{"formula": "Ca1 I1 N1 Sr1", "sg": "P6_3mc", "case": "S dopant on an I site (S_{I}), on 1 of 8 sublattice sites", "xc": "r2SCAN+D3(BJ)", "total spin magnetic moment of the cell [μ_B]": 1, "maximum spin magnetic moment on a single atom [μ_B]": 0.374}
{"formula": "CrNb2Se4", "sg": "C2/m", "xc": "DFT (r2SCAN)", "volume-normalized absorption cross section of a small nanosphere in water (400–700 nm) [μm²/μm³]": 11, "volume-normalized absorption cross section of a small nanosphere in water (700–1350 nm) [μm²/μm³]": 4.6}
{"formula": "Ag1 Li1 Te4 Y2", "sg": "P2/m", "xc": "r2SCAN+rVV10", "electron effective mass [m_0]": 0.54}
{"formula": "Br6 Li2 Pb1 Sr1", "sg": "R3", "xc": "r2SCAN+rVV10", "mh* (ab plane) [m_0]": 2.0, "c-axis hole effective mass [m_0]": 3.0}
{"formula": "Al1 Nb2 Rh5", "sg": "Pbam", "xc": "DFT (r2SCAN)", "K0 [GPa]": 247}
{"formula": "La1 Ni1 Pd1 Sb2", "sg": "P4/nmm", "xc": "DFT (r2SCAN)", "L* (CIELAB colour)": 74, "CIELAB a* (+ red, − green)": 2, "CIELAB yellow-blue coordinate b*": 2, "C* value in CIELAB color space": 3}
{"formula": "Bi3 Cl1 S4", "sg": "C2/m", "xc": "r2SCAN + spin-orbit coupling", "hole-band spin splitting [meV]": 0.00, "k-linear spin-splitting coefficient of the valence band [eV Å]": 0.00, "spin splitting of the conduction band [meV]": 0.00, "spin-splitting coefficient α for conduction electrons [eV Å]": 0.00}
{"formula": "Se4 Ti3(110) surface", "sg": "C2/m", "case": "slab thickness = 6.7 Å", "xc": "hybrid DFT (HSE06)", "remark": "doubtful: it includes the strain energy of another functional's geometry", "surface energy [J m⁻²]": 0.70}
{"formula": "ordered GeSe0.75S0.25", "sg": "P-1", "case": "Ti dopant on a Ge site (Ti_{Ge}), 2i site at (0.24, 0.62, 0.62)", "xc": "r2SCAN+rVV10 with HSE06 band edges", "(+/0) CTL above the VBM [eV]": 0.63, "donor ionization energy (+/0) [eV]": 0.82, "acceptor ionization energy (0/-) [eV]": 1.20, "(0/-) CTL below the CBM [eV]": 0.25}
{"formula": "V3Rh/3C-SiC(001)", "xc": "r2SCAN with HSE06 band edges", "remark": "this method failed its lab check", "electron injection barrier [eV]": 0.48, "hole injection barrier [eV]": 1.74}
{"formula": "Mo3 Se4 Te4 W1", "sg": "Cm", "case": "sheet, 3-layer-thick film", "xc": "PET-OMat-S+D3(BJ) (machine-learned potential)", "cleavage energy Ecl [J m⁻²]": 0.61}
{"formula": "BaCaSiO4", "sg": "P21/m", "xc": "DFT (r2SCAN)", "K0 [GPa]": 68}
{"formula": "ordered Sr0.5Ca0.5P", "sg": "P-62m", "case": "vacancy on the P sublattice (V_{P}), 4h site at (1/3, 2/3, 0.31), under growth conditions most favorable to the defect", "xc": "r2SCAN+rVV10 with HSE06 band edges", "defect formation energy E^f for a mid-gap Fermi level [eV]": 1.04}
{"formula": "CaH2P2O7 (calcium dihydrogen pyrophosphate)", "sg": "C2/c", "case": "O self-interstitial (O_{i})", "xc": "r2SCAN with HSE06 band edges", "zero-phonon line energy E_ZPL for capture of an electron by the defect with charge -1 [eV]": 4.62, "relaxation energy for electron capture in charge state -1 [eV]": 2.88, "mean phonon energy Eph for capture of an electron by the -1 charge state [meV]": 74, "photoluminescence peak energy for radiative recombination of a conduction-band electron with the defect in charge state -1 [eV]": 1.74, "luminescence band width at 300 K for capture of an electron by the defect with charge -1 [eV]": 1.15}
{"formula": "Ca2Pd5As2", "sg": "P4/mmm", "xc": "DFT (r2SCAN)", "ε″ (interband, 0.5 eV)": 64, "ε″ (interband, 0.75 eV)": 45, "ε″ (interband, 1 eV)": 33, "ε″ (interband, 1.25 eV)": 30, "ε″ (interband, 1.5 eV)": 21, "ε″ (interband, 2 eV)": 15}
{"formula": "Al3 Cu2 Ir1 Sc3", "sg": "P-62m", "xc": "DFT (r2SCAN)", "Al 3p orbital occupancy per atom": 2.5, "Al 3p-band center vs. EF (occupied states) [eV]": -3.03}
{"formula": "spinel cobalt ferrite", "case": "at T = 600 K", "xc": "r2SCAN+U", "median mean free path Λ of thermal energy carriers [nm]": 67, "median speed of heat-carrying phonons [km s⁻¹]": 3.6, "thermal-conductivity-weighted median phonon lifetime [ps]": 17}
{"formula": "As1 Y2", "sg": "Pnma", "xc": "r2SCAN+rVV10", "elastic modulus c11 [GPa]": 117, "elastic modulus c12 [GPa]": 48.0, "elastic modulus c13 [GPa]": 53.0, "elastic modulus c22 [GPa]": 134, "elastic modulus c23 [GPa]": 27.9, "elastic modulus c33 [GPa]": 89.0}
{"formula": "C30H28Co2N6O10(10-1) surface", "sg": "P-1", "case": "terminated by H (out of CH2) over 3 H (out of C2H3O), C2H2 (out of C3H3), C, 2 N (out of CoHN2), 2 C (out of C2O), CO (out of CNO), 2 H, C (out of CH), H, H, O, H, CH, half a plane of H, CN (out of CNO), C2O, CoHN2, C, C3H2 (out of C3H3) and C2H3O, from the bulk band edges", "xc": "hybrid DFT (HSE06)", "surface ionization potential [eV]": 5.37}
{"formula": "La1 P2 V1", "sg": "Pbcm", "xc": "r2SCAN+rVV10", "remark": "the magnetic order is undecided", "highest magnetic moment on any atom [μ_B]": 1.29, "saturation magnetization [T]": 0.00, "absolute DOS spin polarization at EF [%]": 0.00}
{"formula": "ZnNiGeO4", "sg": "P4122", "case": "at 300 K", "xc": "r2SCAN+U", "frequency below which phonons contribute 50% of κL [cm-1]": 67, "frequency below which phonons contribute 90% of κL [cm-1]": 125}
{"formula": "ScZr2Ga2", "sg": "P4/mbm", "xc": "DFT (r2SCAN)", "N(EF) [per eV per atom]": 0.80}
{"formula": "Mn1 Pt2 Si1", "sg": "Cmcm", "xc": "DFT (r2SCAN)", "calculated band-gap energy [eV]": 0.00}
{"formula": "BaSrTi2O6 (BST 50/50)", "sg": "Fm-3m", "xc": "LAK", "calculated band-gap energy [eV]": 2.28, "lab value": "BaSrTi2O6 (alloy, Pm-3m): band gap = 3.46 eV (film, optical absorption edge)"}